AgCrF6 in P-1 by r2SCAN+U -> average volume per atom 12.9 Å3/atom
Ba8PtGa2 in C2/m by DFT-r2SCAN -> average volume per atom 41.8 Å3/atom
ordered RuSi0.5Ge0.5 in Fm-3m by optPBE-vdW -> average volume per atom 13.5 Å3/atom
InGaS3 in Cmc21 by r2SCAN+D3(BJ)-ATM -> average volume per atom 22.4 Å3/atom
TlGd(CO3)2 in C2/c by DFT-r2SCAN -> average volume per atom 13.8 Å3/atom
Cu3Al in P63/mmc by DFT-PBEsol -> average volume per atom 12.0 Å3/atom
NaC2S2 in C2/m by DFT-PBEsol -> average volume per atom 19.9 Å3/atom
Rb2SrMgBi2 in P-4m2 by AM05 -> average volume per atom 41.2 Å3/atom
Mn2Fe3NiSi2 in P42/nnm by DFT-r2SCAN -> average volume per atom 11.1 Å3/atom
LaRhGa in P-62m by DFT-r2SCAN -> average volume per atom 20.7 Å3/atom
MnCo3Al2Ga2 in P4mm, 2 + 2 superlattice by PET-OMat-S (machine-learned potential) -> average volume per atom 12.1 Å3/atom
Mg3HgSe4 in P-43m by PBE0 -> average volume per atom 27.0 Å3/atom
BaLaSc2O6 in Fm-3m by DFT-r2SCAN -> average volume per atom 13.9 Å3/atom
CeS2Cl5 in P1 by r2SCAN+rVV10 -> average volume per atom 28.0 Å3/atom
MgAg2Cu in I4/mmm, +2.4% biaxial strain in the (110) plane by DFT-HSE06 -> average volume per atom 17.0 Å3/atom
Fe4S3 in Pmma by r2SCAN+rVV10 -> average volume per atom 16.9 Å3/atom
ordered Mo0.25W0.75Te2 in Imm2, -2% biaxial strain in the (010) plane by r2SCAN+rVV10 -> average volume per atom 25.1 Å3/atom
Li10N3Cl in P-6m2 by DFT-r2SCAN -> average volume per atom 12.7 Å3/atom
Sr3Ce2HfN6 in C2/m by DFT-r2SCAN -> average volume per atom 16.1 Å3/atom
Sr2Zn7In in P-4m2 by DFT-r2SCAN -> average volume per atom 20.9 Å3/atom
thortveitite-type Sc2Si2O7, at 10 GPa by DFT-PBEsol -> average volume per atom 10.9 Å3/atom [observed: Sc2Si2O7 (C2/m) at ambient pressure: volume = 11.47 Å³/atom (diffraction)]
ordered In2S2Te0.5Se0.5 in Imm2 by DFT-PBEsol -> average volume per atom 30.8 Å3/atom
Co4Pd in I4/mmm, -1.5% biaxial strain in the (100) plane by PET-OMat-S (machine-learned potential) -> average volume per atom 11.6 Å3/atom
Li2Mn2Br7 in C2/m by r2SCAN+U+rVV10 -> average volume per atom 29.3 Å3/atom